First-principles data

Formula & Space group & Case & Theory & Calculated band gap [eV] & experiment \\
\hline
Li6Zn3(BO3)4 & P-1, #2 & - & HSE06 & 5.61 & - \\
Sn2LaTaO6 & R-3 & - & HSE06 & 3.50 & - \\
BC8 silicon & - & ε_[110] = -1.5%, uniaxial & GFN1-xTB (tight binding) & 0.00 & unstrained Si (Ia-3): band gap = 0.03 eV (far-infrared transmission) \\
NbW2Mo8 & C2/m & -2.4% biaxial strain in the (010) plane, other dimensions held & HSE06 & 0.00 & - \\